Simulation summary

formula	space group	case	functional	remark	result	experiment
W$_{2}$C	P$\bar{3}$1m	-	LAK	-	electronic density of states near the Fermi level (within about 0.2 eV) 0.529 states/eV per atom	-
YMnFeO$_{4}$	P2/m	-	HSE06	-	computed smallest direct band-gap energy E$_{g}$,dir 1.40 eV	-
1T-ZrSe$_{2}$	-	-	GW (G₀W₀@r2SCAN)	-	computed smallest direct band-gap energy E$_{g}$,dir 2.02 eV; quasiparticle renormalization factor Z at the VBM 0.75; renormalisation factor Z at the conduction-band minimum 0.75; computed electronic band gap E$_{g}$ with SOC included 1.08 eV; computed lowest direct bandgap including spin-orbit interaction 1.88 eV	smallest direct gap = 1.61 eV, band gap = 1.2 eV (1T)
Ba$_{6}$RhPtAu	P$\bar{3}$1c	-	r2SCAN	-	interstitial electron count per f.u. 0.13	-
(10$\bar{1}$0)-oriented Sc$_{3}$CoAl$_{3}$Sn$_{2}$ surface	P$\bar{6}$2m	film 6.0 angstroms in thickness	PBEsol	-	electronic density of states near the Fermi level (within about 0.2 eV) 0.695 states/eV per atom	-
KSr$_{2}$NSe	P4/mmm	-	HSE06	-	computed VBM–CBM gap 0.00 eV	-
Sb$_{2}$O$_{3}$	Pccn	sulfur substitutional on oxygen, Wyckoff position 8e (0.15, 0.06, 0.86), at the chemical potential limit most favorable to the defect	r2SCAN with HSE06 band edges	further charges may be stable	E$_{form}$ (E$_{F}$ at midgap) 0.66 eV	-
Sr$_{2}$HfNiO$_{6}$	P4/mmm	(110)-plane biaxial strain: -0.75%	LDA	doubtful: the average over energy may be far from the value at the Fermi level itself, and can even change the other way	electronic density of states near the Fermi level (within about 0.2 eV) 1.017 states/eV per atom	-
MgZn$_{3}$O$_{4}$	Cm	-	HSE06	-	computed smallest direct band-gap energy E$_{g}$,dir 3.06 eV; density 4.96 g/cc; energy above the lowest-energy combination of other phases 19 meV atom⁻¹	Mg0.25Zn0.75O (alloy, wurtzite, P63mc): band gap = 3.8 eV (film, 300 K, optical absorption)
Pb7S2Se2Te3	C2/m	-	HSE06	-	computed VBM–CBM gap 0.85 eV	-
Lu2TeS	R-3m	-	r2SCAN	-	density 9.146 g/cc; average nearest-neighbor distance ⟨d$_{NN}$⟩ 2.762 Å; lattice parameter a 3.986 Å; length of lattice vector c 20.17 Å; average Lu-site bond length (3 nearest neighbors) 2.661 Å	-
IrCo$_{5}$Al$_{2}$	Amm2	neutral cobalt-on-aluminum antisite defect (site 1 of 2), relative to the pure elements, supercell of 32 atoms	r2SCAN	doubtful: the cells may differ in a second way, such as a distortion that only some of them made, so their differences needn't come from the stated change	defect formation enthalpy ΔH$_{f}$ 0.78 eV	-
Rb$_{3}$NaMnCl$_{6}$	R$\bar{3}$m	-	r2SCAN+U+rVV10	-	average partial charge on rubidium by Bader partitioning 0.87 e; average partial charge on sodium by Bader partitioning 0.88 e; average partial charge on manganese by Bader partitioning 1.43 e; average partial charge on chlorine by Bader partitioning -0.82 e	-
CaLaBiO	P4/nmm	-	r2SCAN+rVV10	-	principal EFG component V$_{zz}$ at the Ca site -3.74 ×10²¹ V/m²; electric field gradient asymmetry η at the calcium nucleus 0.00; Ca NQCC (absolute value) 3.68 MHz; highest nuclear quadrupole resonance frequency of calcium 0.790 MHz; principal EFG component V$_{zz}$ at the La site 9.44 ×10²¹ V/m²; electric field gradient asymmetry η at the lanthanum nucleus 0.00	-
Ca2Sn2GeP	P4mm	-	HSE06	-	electronic density of states near the Fermi level (within about 0.2 eV) 0.330 states/eV per atom	-
(11$\bar{2}$0)-oriented Ba$_{3}$As$_{2}$P surface	P$\bar{6}$2m	-	r2SCAN+rVV10	may be polar	surface energy 0.80 J/m^2	-
CaRhAs	P2$_{1}$3	under 6 GPa	HSE06	-	computed VBM–CBM gap 0.00 eV	-
Ti$_{4}$Co$_{5}$Al	P4/mmm	-	r2SCAN	-	reflectivity at 450 nm 53 %; reflectivity at 550 nm 50 %; reflectivity at 633 nm 49 %; reflectivity at 650 nm 49 %	-
MgB$_{2}$C$_{2}$	Pnnm	-	r2SCAN	-	lattice parameter a 4.617 Å; lattice constant b 7.202 Å; length of lattice vector c 2.766 Å; density 2.526 g/cc; average nearest-neighbor distance ⟨d$_{NN}$⟩ 1.721 Å; mean separation ⟨d⟩ between magnesium and its 12 closest neighbors 2.395 Å	-
CaAu2SiTe4	I222	-	r2SCAN+rVV10	-	principal EFG component V$_{zz}$ at the Ca site -2.40 ×10²¹ V/m²; electric field gradient asymmetry η at the calcium nucleus 0.31; Ca NQCC (absolute value) 2.37 MHz; highest nuclear quadrupole resonance frequency of calcium 0.503 MHz; principal EFG component V$_{zz}$ at the Si site 0.52 ×10²¹ V/m²; electric field gradient asymmetry η at the silicon nucleus 0.58	-
Ta$_{5}$Fe	P4/mmm	-	r2SCAN+SOC	-	electronic density of states near the Fermi level (within about 0.2 eV) 0.872 states/eV per atom; largest atomic spin magnetic moment 1.734 μB; maximum magnitude of the site-projected orbital moment 0.063 μB	-
Tl2GaAlS4	I-4	-	r2SCAN+rVV10	-	in-plane (ab) electron effective mass 0.40 m_0; electron effective mass along the c axis 0.51 m_0	-
(1 0 0)-oriented AgPS surface	Pnma	film 17.7 angstroms in thickness	optB88-vdW	-	surface ionization potential (IP) 4.64 eV	-
RbNaZn$_{2}$P$_{2}$	P$\bar{3}$m1	phosphorus vacancy defect, in the growth regime where the defect forms most readily	r2SCAN with HSE06 band edges	further charges may be stable	charge-state -3 formation energy (E$_{F}$ at the VB maximum) 7.45 eV	-
NiSbAs	Pmn2$_{1}$	-	r2SCAN	-	stiffness matrix element C$_{11}$ 162 GPa; stiffness matrix element C$_{12}$ 103 GPa; stiffness matrix element C$_{13}$ 50.2 GPa; stiffness matrix element C$_{22}$ 147 GPa; stiffness matrix element C$_{23}$ 65.4 GPa; stiffness matrix element C$_{33}$ 234 GPa	-
LiNp$_{5}$S$_{8}$	P1	-	r2SCAN	-	effective mass of electrons at an angle of 16° to the crystallographic b axis 2.3 m_0; electron mass 16° off the [10$\bar{1}$] direction 4.2 m_0; effective mass of electrons at an angle of 23° to the normal of the (100) plane 6.0 m_0	-
Ca$_{6}$In$_{2}$NS	Fm$\bar{3}$m	-	r2SCAN+rVV10	-	shear modulus μ 35.2 GPa; modulus of elasticity in tension 84.0 GPa; Poisson's ratio ν 0.19; density 3.21 g/cc; K 45.9 GPa; universal elastic anisotropy (A$_{U}$) 0.10	-
Sc$_{6}$Mg$_{2}$Fe	Amm2	-	r2SCAN	-	ρ × λ (worst axis) 65.5 ×10⁻¹⁶ Ω m²; current spin polarization -23 %	-
Mo2CrSi	Ama2	-	r2SCAN	-	principal EFG component V$_{zz}$ at the Cr site -0.75 ×10²¹ V/m²; electric field gradient asymmetry η at the chromium nucleus 0.62; Cr NQCC (absolute value) 2.71 MHz; highest nuclear quadrupole resonance frequency of chromium 1.44 MHz; principal EFG component V$_{zz}$ at the Si site -0.86 ×10²¹ V/m²; electric field gradient asymmetry η at the silicon nucleus 0.68	-
L21 ScCo$_{2}$Ge	-	-	r2SCAN	-	formation energy per atom -0.41 eV per atom	-
ZrNi3Si2	P6/mmm	-	r2SCAN	doubtful	lowest optical phonon frequency at Γ (imaginary shown as negative) 105.8 cm^-1	-
(1 1 0)-oriented Ag$_{3}$SbO$_{4}$ surface	P4$_{1}$22	top layer AgO, then SbO$_{2}$, from the bulk band edges	HSE06	-	surface ionization potential (IP) 6.22 eV	-